Computed values

TiNi6Cu (No. 123) was studied in DFT-r2SCAN, where its mean atomic volume equals 11 Å³/atom.
CdSn2Te2Se (No. 5) was studied in DFT-PBEsol, where its mean atomic volume equals 28 Å³/atom.
Mn8Co (I4/mmm) was studied in DFT-r2SCAN, where its mean atomic volume equals 14 Å³/atom.
Within DFT-r2SCAN, GaGeO3 (No. 162) (-2.4% [11-20] uniaxial strain) is found to have a mean atomic volume of 12 Å³/atom.
Within r2SCAN+rVV10, PbSe (No. 63) is found to have a mean atomic volume of 28 Å³/atom. In experiments on PbSe (Fm-3m), the volume is 28.67 Å³/atom (298 K, diffraction).
C12H17N3O2S (No. 7) was studied in r2SCAN+rVV10, where its mean atomic volume equals 9 Å³/atom.
Y2AuZn3 (P4mm) was studied in DFT-PBEsol, where its mean atomic volume equals 19 Å³/atom.
Within DFT-PBEsol, Ba2Nb2O7 (No. 12) is found to have a mean atomic volume of 20 Å³/atom.